First-principles data

| Compound | Symmetry | System | expt. | Functional | Remark | Result |
|---|---|---|---|---|---|---|
| ε-FeSi | P213 | - | density = 6.17 g/cm³ | r2SCAN | - | mass per unit volume 6.41 g cm⁻³; cohesion energy 4.94 eV per atom; D(EF) 0.57 per eV per atom |
| Hg1 O6 Rb2 Se2 | No. 166 | - | - | r2SCAN | - | volume per atom 18 Å^3/atom |
| Si1 V1 W1 | No. 216 | - | - | PBEsol | - | mass per unit volume 8.736 g cm⁻³; ⟨dNN⟩ 2.532 Å; length of lattice vector a 5.847 Å; ⟨dNN⟩ (W site, 8-fold coordination) 2.532 Å |
| ordered Ga0.5In0.5N | No. 122 | - | - | PBEsol | without LO-TO splitting | highest-frequency Γ mode without LO–TO splitting 631 cm⁻¹ |
| Bi2 Cu1 K1 S4 | No. 10 | - | - | r2SCAN | - | magnetization M 0.0 Bohr magnetons per atom |
| magnesium antimonide | No. 164 | external pressure of 1 GPa | - | PBEsol | - | volume change -2.091 % |
| zirconium silicon selenide | No. 129 | - | volume = 18.30 Å³/atom (diffraction) | PBEsol | doubtful | volume per atom 18 Å^3/atom |
| uranyl selenite | No. 11 | (001)-oriented surface | - | r2SCAN+rVV10 | - | surface electron affinity χ from a semilocal functional 4.71 eV; surface semilocal IP 7.19 eV |
| hexagonal zinc telluride | No. 186 | start: r²SCAN | ZnTe (P63mc): band gap = 2.3 eV (nanostructure, micro-photoluminescence of single nanowires at room temperature) | GW (G0W0@r2SCAN) | - | theoretical Eg 2.6 eV |
| As4 Cd1 Mg3 Sr2 | No. 8 | start: r²SCAN | - | G0W0@r2SCAN | - | G0W0-corrected r2SCAN minimum direct band gap 2.14 eV; Eg,dir − Eg (G0W0 on r2SCAN) 0.00 eV |
| Cu1 Li2 Pb1 | No. 216 | - | - | linear response in PBEsol | - | electron-phonon coupling constant λ 0.36 |
| K1 O2 Ta1 | No. 187 | - | - | r2SCAN+rVV10 | - | magnetization M 0.0 Bohr magnetons per atom |
| VBr3 | P63/mcm | - | VBr3 (BiI3 type, R-3): density = 4.2 g/cm³ (298 K, pycnometer) | r2SCAN+U+rVV10 | - | mass per unit volume 4.26 g cm⁻³; ΔE vs. competing phases 34 meV per atom |
| Cl6 Mn1 Re1 | No. 5 | - | - | r2SCAN+U | - | maximum local moment m_max 4.48 μ_B; μ0M 0.00 T; lowest energy among non-FM spin configurations, referenced to FM -11.5 meV per magnetic atom |
| Ti2In | I4/mmm | - | - | r2SCAN | - | density of states within about 0.2 eV of the Fermi energy 1.071 states/eV per atom; average band velocity magnitude at EF 2.643 10⁵ m/s; orientationally averaged unscreened plasma frequency 3.882 eV; intraband plasma energy for polarisation parallel to the basal plane 4.138 eV; ⟨ρλ⟩ (orientational average) 11.16 10⁻¹⁶ Ω m²; ab-plane ρ × λ 9.554 10⁻¹⁶ Ω m² |
| AlN | Fm-3m | (110) surface, 7.2 Å film | AlN (phase not stated): surface electron affinity = 1.9 eV (clean surface, approximate) | PBE+D3(BJ) | - | surface EA 3.7 eV |
| Au2 Cs1 K1 S4 | No. 127 | - | - | r2SCAN | - | mass per unit volume 5.24 g cm⁻³; ΔE vs. competing phases 16 meV per atom; cohesion energy 3.22 eV per atom |
| Ge1 Sb1 Ti1 | No. 129 | - | - | r2SCAN | - | square root of the Fermi-surface average of v_F² 5.38 10⁵ m/s; plasma frequency anisotropy ωp,max/ωp,min 1.99 |
| TiAl3-type TaGa3 | - | +1.2% (001) biaxial strain | - | PBEsol | - | basal-plane resistivity due to electron-phonon scattering at room temperature 31.75 μΩ·cm; c-axis ρe-ph at room temperature 37.39 μΩ·cm; EPC constant λ 0.214; mean free path of electrons at room temperature 13.39 nm |
| WS2, doped with 10^17.5 cm⁻³ Nb, grown at 575 °C with anion share 0.7 | - | - | - | r2SCAN | in holes, at the solubility limit | log₁₀(doping limit/cm⁻³) 20.39 |
| Ba1 Mn1 O2 | No. 63 | - | - | r2SCAN | - | magnetization M 0.0 Bohr magnetons per atom |
| Ni1 W1 | No. 141 | - | - | r2SCAN | - | formation energy 0.2 eV per atom |
| zirconium nitride | No. 194 | biaxially strained by +3% in the (0001) plane, cell otherwise fixed | - | PBEsol | doubtful | average band velocity magnitude at EF 4.498 10⁵ m/s |
| Cl6 Ta1 Tl1 | No. 148 | - | - | PBE | - | formation energy -1.3 eV per atom |
| ZnHgSe2 | P3m1 | on the lattice of CdHgSe2 | - | r2SCAN | - | ⟨dNN⟩ 2.603 Å; ⟨dNN⟩ (Zn site, 4-fold coordination) 2.607 Å |
| NdMnCuGe2 | P42/mmc | - | - | r2SCAN | 4f moments left out | maximum local moment m_max 3.58 μ_B; μ0M 0.47 T; magnitude of the spin polarization at the Fermi level 29 %; lowest energy among non-FM spin configurations, referenced to FM 57.7 meV per magnetic atom |
| ordered Mg0.5Zn0.5Se | No. 156 | - | - | SCAN | - | theoretical Eg 2.2 eV |
| Au1 Li1 O2 | No. 12 | - | - | r2SCAN+rVV10 | - | mass per unit volume 8.89 g cm⁻³; cohesion energy 3.75 eV per atom |
| Re1 Se1 Te1 | No. 216 | - | - | r2SCAN | - | formation energy -0.3 eV per atom |
| B2 LiMg | Pm-3m | - | - | r2SCAN | - | theoretical Eg 0.0 eV |
| beta-cobalt hydroxide | - | - | - | a test of r2SCAN's magnetic order (no splitting calculated) | - | HSE06 mean altermagnetic band splitting 0.000 eV |
| Ba1 F6 U1 | No. 5 | - | - | r2SCAN | - | formation energy -4.1 eV per atom |